DFT results

1. HfZrNiP (space group P21/m): r2SCAN meta-GGA electrons per atom (filled shells, Hf 5d) 3.1, band centre from the Fermi level (filled shells, Hf 5d) -2.37 eV, electrons per atom (filled shells, Zr 4d) 3.2, band centre from the Fermi level (filled shells, Zr 4d) -2.17 eV, electrons per atom (filled shells, Ni 3d) 8.8, band centre from the Fermi level (filled shells, Ni 3d) -2.45 eV
2. NaCdInBr6 (space group P312): r2SCAN+rVV10 electron density of states mass 0.39 m_e, effective density of conduction states at 300 K 6.2e+18 per cm³, distance to the next conduction band 1.29 eV, hole mass 4.7 m_e, hole density of states mass 15 m_e, effective density of valence states at 300 K 1.4e+21 per cm³
3. ZrVCu2Ge4 (space group P4mm): DFT (PBEsol) lowest optical phonon at the zone centre (negative if imaginary) 97.90 cm⁻¹, resistivity from phonons at 300 K (in the basal plane) 27.14 μΩ cm, resistivity from phonons at 300 K (along c) 69.08 μΩ cm, electron-phonon coupling constant λ 0.200, electrons' mean free path at 300 K 10.53 nm
4. Ba3Cu2O5 (space group Immm): HSE06 hybrid DFT calculated band gap 0.00 eV
5. Bi2O2Te (space group I4/mmm), Te vacancy: DD-RSH-CAM (remark: further charges may be stable) transition level above valence band (+2/+1) 0.20 eV, transition level below conduction band (+2/+1) 0.00 eV, transition level above valence band (+1/0) 0.20 eV, transition level below conduction band (+1/0) 0.00 eV
6. Ag2GaBS4 (space group I-4), antisite S on the B sublattice, in the growth regime where the defect forms most readily: r2SCAN with HSE06 band edges formation energy with Fermi level at valence band top (charge +2) 2.76 eV, formation energy with Fermi level at valence band top (charge +1) 2.35 eV, formation energy with Fermi level at valence band top (charge 0) 3.05 eV, formation energy with Fermi level at valence band top (charge -1) 4.05 eV, formation energy with Fermi level at valence band top (charge -2) 5.95 eV, formation energy with Fermi level at valence band top (charge -3) 8.07 eV
7. C2H2O4Pb (space group P212121): r2SCAN+rVV10 and r2SCAN elastic constant (C44) 14.5 GPa, elastic constant (C55) 14.7 GPa, elastic constant (C66) 17.8 GPa
8. galena (PbS) (space group Fm-3m): r2SCAN meta-GGA volume 26.7 Å³/atom [measured: volume = 25.98 Å³/atom (200 K, diffraction)]
9. Mn3FeCo4 (space group P4/mmm): DFT (PBEsol) calculated band gap 0.00 eV
10. RbSr2IO6 (space group R-3): r2SCAN shifted to the HSE06 gap onset of direct absorption at 1 per μm 5.28 eV, calculated onset above band gap 0.72 eV, onset of direct absorption at 10 per μm 6.09 eV, direct absorption at 589 nm 0.00 per μm, efficiency of an ideal solar cell 0.5 μm thick by direct absorption 0.0 %
11. Y2VIr3 (space group R-3m): r2SCAN+SOC density of states within about 0.4 eV of the Fermi level 0.576 states/eV per atom
12. Ti3Pt4 (space group I4/mmm): GAM lowest optical phonon at the zone centre (negative if imaginary) 69.92 cm⁻¹
13. NaTiVTe4 (space group P1): r2SCAN+rVV10 density 5.26 g/cm³
14. Cs2CaH4 (space group I4/mmm): r2SCAN meta-GGA mean on site force constant (Cs) 26 N/m, mean on site force constant (Ca) 93 N/m, mean on site force constant (H) 31 N/m
15. CsYMo2O8 (space group P2/c), electron carriers: r2SCAN with spin–orbit coupling highest power factor over relaxation time (300 K) 7.2 ×10¹⁰ W/(m K² s), highest power factor over relaxation time (600 K) 11 ×10¹⁰ W/(m K² s), highest power factor over relaxation time (900 K) 13 ×10¹⁰ W/(m K² s)
16. Rb3TlTh2S6 (space group C2/m): r2SCAN+rVV10 energy above hull 31 meV/atom, cohesive energy 4.78 eV/atom, density 5.07 g/cm³, formation energy with spin-orbit coupling -1.770 eV/atom
17. ZB GaAs, arsenic–gallium divacancy: HSE06 hybrid DFT transition level above valence band (+1/0) 0.07 eV, transition level below conduction band (+1/0) 1.27 eV, transition level above valence band (0/-2) 0.75 eV, transition level below conduction band (0/-2) 0.60 eV
18. La2CoSn (space group R3m): vdW-DF density of states within about 0.2 eV of the Fermi level 1.058 states/eV per atom, mean Fermi velocity 1.898 10⁵ m/s
19. La4SiTe2S (space group P2/m): r2SCAN+rVV10 unscreened plasma energy of free electrons 3.16 eV, least unscreened plasma energy over polarisations 2.54 eV, lowest plasmon 13.44 eV, sunlight absorbed by an opaque piece 64 %, daylight through a 10 nm film 56 %, width of hyperbolic range 0.00 eV
20. amorphous In95Zn5 oxide: r2SCAN+rVV10 (remark: a learned potential made the glass; this method failed its lab check; its conductivities tend to be low) Allen-Feldman thermal conductivity (600 K) 0.893 W/(m K)
21. GdInO3 (space group P63cm), O 1s core level: HSE06 hybrid DFT binding energy from the valence band top 526.33 eV
22. LiNi2Al (space group P4/mmm): DFT-LDA density of states within about 0.2 eV of the Fermi level 0.405 states/eV per atom, mean Fermi velocity 4.939 10⁵ m/s
23. Lu2WO6 (space group P2/c), interstitial Lu: r2SCAN with HSE06 band edges emission width at 300 K (hole capture at charge +2) 0.63 eV
24. BaZn2GaGe (space group I4mm): r2SCAN meta-GGA interband ε2 (0.5 eV) 38, interband ε2 (0.75 eV) 21, interband ε2 (1 eV) 13, interband ε2 (1.25 eV) 16, interband ε2 (1.5 eV) 17, interband ε2 (2 eV) 17